Simulation summary

At the LDA level, L12 Pd3Sn [Pm-3m] shows a mean atomic volume of 15.3 Å^3/atom. Experimentally, it has a volume of 15.61 Å³/atom (diffraction).

According to r2SCAN+rVV10, La5YTe6 [C2/m] has a mean atomic volume of 32.9 Å^3/atom.

According to r2SCAN, Sn7In2Ba2 [C2/m, #12] has a mean atomic volume of 32.6 Å^3/atom.

At the r2SCAN level, CuPd2Ba4 [Cm, #8] shows a mean atomic volume of 36.1 Å^3/atom.

At the r2SCAN level, Eu6AsO12 [R-3, #148] shows a mean atomic volume of 13.8 Å^3/atom.

According to r2SCAN, SrPdSn [P-62m] has a mean atomic volume of 24.5 Å^3/atom.

According to r2SCAN, Al2CaSi6O16 [P1, #1] has a mean atomic volume of 13.3 Å^3/atom.

According to r2SCAN, Be2WC2 [P6_3/mmc, #194] has a mean atomic volume of 8.1 Å^3/atom.